Benchmark for α-cristobalite SiO2 (P41212)

### Lattice constant c
| source | value | notes |
|---|---|---|
| DFT (r2SCAN) | 6.932 Å | calculated |
| DFT-PBEsol | 7.036 Å | calculated |
| DFT-PBE | 7.099 Å | calculated |
| hybrid DFT (HSE06) | 7.086 Å | calculated |
| DFT (LDA) | 6.871 Å | calculated |
| measured | 6.94 Å | low-cristobalite |

### Lattice thermal conductivity at 300 K
| source | value | notes |
|---|---|---|
| Boltzmann equation in r2SCAN | 4.65 W/(m K) | calculated |
| measured | 6.15 W/(m K) | thermal conductivity, powder, 295 K |
| measured | 6 W/(m K) | thermal conductivity, α-cristobalite, 298 K, approximate value |

### C33
| source | value | notes |
|---|---|---|
| rigid-ion Morse (force field) | 40.7 GPa | calculated |
| non-SCC DFTB (tight binding) | 39.41 GPa | calculated |
| BKS (force field) | 44.36 GPa | calculated |
| PET-MAD-S 1.6 (machine-learned potential) | 55.38 GPa | calculated |
| BEEF-vdW | 47.74 GPa | calculated |
| DFT-PBE | 44.48 GPa | calculated |
| DFT (r2SCAN) | 46.7 GPa | calculated |
| DFT (LDA) | 41.71 GPa | calculated |
| rev-vdW-DF2 | 42.1 GPa | calculated |
| r2SCAN+SOC | 46.82 GPa | calculated |
| PBE+D3(BJ) | 47.22 GPa | calculated |
| DFT-PBEsol | 45.21 GPa | calculated |
| hybrid DFT (HSE06) | 48.29 GPa | calculated |
| AM05 | 48.44 GPa | calculated |
| measured | 42.4 GPa | Brillouin scattering |

### C12
| source | value | notes |
|---|---|---|
| DFT (LDA) | 4.71 GPa | calculated |
| PET-OMat-S+D3(BJ) (machine-learned potential) | 22.16 GPa | calculated |
| RPBE | 7.43 GPa | calculated |
| DFT-PBEsol | 3.13 GPa | calculated |
| DFT (r2SCAN) | 4.62 GPa | calculated |
| PET-OMAD-S (machine-learned potential) | 1.77 GPa | calculated |
| r2SCAN+SOC | 4.7 GPa | calculated |
| PBE+D3(BJ) | 1.39 GPa | calculated |
| rigid-ion Morse (force field) | 8.7 GPa | calculated |
| BKS (force field) | 10.67 GPa | calculated |
| hybrid DFT (HSE06) | 3.09 GPa | calculated |
| MACE-MPA-0 (machine-learned potential) | 7.15 GPa | calculated |
| non-SCC DFTB (tight binding) | 1.89 GPa | calculated |
| DFT-PBE | 1.67 GPa | calculated |
| measured | 3.8 GPa | single crystal, Brillouin scattering |

### Poisson's ratio
| source | value | notes |
|---|---|---|
| non-SCC DFTB (tight binding) | -0.211 | calculated |
| DFT-PBE | -0.222 | calculated |
| hybrid DFT (HSE06) | -0.225 | calculated |
| PET-OMat-S+D3(BJ) (machine-learned potential) | -0.079 | calculated |
| Vashishta (force field) | 0.101 | calculated |
| DFT (r2SCAN) | -0.237 | calculated |
| PET-OMAD-S (machine-learned potential) | -0.274 | calculated |
| rev-vdW-DF2 | -0.051 | calculated |
| PBE+D3(BJ) | 0.004 | calculated |
| MACE-MPA-0 (machine-learned potential) | -0.155 | calculated |
| rigid-ion Morse (force field) | -0.148 | calculated |
| BEEF-vdW | -0.132 | calculated |
| DFT-PBEsol | -0.23 | calculated |
| measured | -0.169 | alpha cristobalite |
| measured | -0.16 | α-cristobalite, average over directions |
| measured | -0.164 | Hill average of Brillouin-scattering elastic constants |

### Heat capacity at 300 K
| source | value | notes |
|---|---|---|
| DFT-PBEsol | 46.17 J/(K mol SiO2) | calculated |
| measured | 45 J/(mol K) | heat capacity, low cristobalite, 298 K |
| measured | 10.56 cal/(mol K) | heat capacity, cristobalite (low-temperature form), 298 K |
| measured | 44.2 J/(mol K) | heat capacity, α-cristobalite |
| measured | 44.14 J/(mol K) | heat capacity, low cristobalite (α), 298 K |

### Highest zone-center phonon (calculated without LO-TO splitting)
| source | value | notes |
|---|---|---|
| PET-OMAD-S (machine-learned potential) | 1165 cm⁻¹ | calculated |
| rigid-ion Morse (force field) | 1086 cm⁻¹ | calculated |
| MACE-MPA-0+D3(BJ) (machine-learned potential) | 1145 cm⁻¹ | calculated |
| SevenNet-l3i5 (machine-learned potential) | 1173 cm⁻¹ | calculated |
| DFT-PBE | 1173 cm⁻¹ | calculated |
| DFT (r2SCAN) | 1199 cm⁻¹ | calculated |
| BEEF-vdW | 1152 cm⁻¹ | calculated |
| PBEsol+D3(BJ) | 1106 cm⁻¹ | calculated |
| Tersoff (force field) | 1232 cm⁻¹ | calculated |
| rev-vdW-DF2 | 1125 cm⁻¹ | calculated |
| DFT (LDA) | 1147 cm⁻¹ | calculated |
| DFT-PBEsol | 1184 cm⁻¹ | calculated |
| hybrid DFT (HSE06) | 1224 cm⁻¹ | calculated |
| PET-OMat-S (machine-learned potential) | 1176 cm⁻¹ | calculated |
| measured | 1196 cm⁻¹ | powder, infrared spectroscopy |

### C13
| source | value | notes |
|---|---|---|
| DFT (r2SCAN) | -9.05 GPa | calculated |
| DFT-PBEsol | -7.09 GPa | calculated |
| MACE-MPA-0 (machine-learned potential) | -4.15 GPa | calculated |
| rigid-ion Morse (force field) | -4.91 GPa | calculated |
| PBE+D3(BJ) | -1.21 GPa | calculated |
| PET-MAD-S 1.6 (machine-learned potential) | -4.26 GPa | calculated |
| PET-OMAD-S (machine-learned potential) | -8.82 GPa | calculated |
| hybrid DFT (HSE06) | -7.58 GPa | calculated |
| DFT (LDA) | -10.36 GPa | calculated |
| rev-vdW-DF2 | 0.64 GPa | calculated |
| SevenNet-l3i5 (machine-learned potential) | -5.52 GPa | calculated |
| RPBE | 2.09 GPa | calculated |
| non-SCC DFTB (tight binding) | -8.88 GPa | calculated |
| DFT-PBE | -6.81 GPa | calculated |
| measured | -4.4 GPa | Brillouin scattering |

### Lattice constant a
| source | value | notes |
|---|---|---|
| hybrid DFT (HSE06) | 5.069 Å | calculated |
| DFT (r2SCAN) | 4.99 Å | calculated |
| DFT-PBE | 5.084 Å | calculated |
| DFT-PBEsol | 5.046 Å | calculated |
| DFT (LDA) | 4.945 Å | calculated |
| measured | 4.971 Å | α-cristobalite |
| measured | 4.973 Å | low cristobalite, from used silica brick, X-ray diffraction |
| measured | 4.96 Å | α-cristobalite |

### C44
| source | value | notes |
|---|---|---|
| rigid-ion Morse (force field) | 69.62 GPa | calculated |
| PET-OMAD-S (machine-learned potential) | 67.72 GPa | calculated |
| SevenNet-l3i5 (machine-learned potential) | 71.74 GPa | calculated |
| PBE+D3(BJ) | 67.46 GPa | calculated |
| DFT-PBEsol | 70.58 GPa | calculated |
| AM05 | 74.09 GPa | calculated |
| BEEF-vdW | 71.49 GPa | calculated |
| DFT-PBE | 71.82 GPa | calculated |
| DFT (r2SCAN) | 75.3 GPa | calculated |
| MACE-MPA-0 (machine-learned potential) | 71.3 GPa | calculated |
| non-SCC DFTB (tight binding) | 70.9 GPa | calculated |
| hybrid DFT (HSE06) | 78.07 GPa | calculated |
| DFT (LDA) | 66.98 GPa | calculated |
| RPBE | 66.47 GPa | calculated |
| measured | 67.2 GPa | single crystal, Brillouin scattering |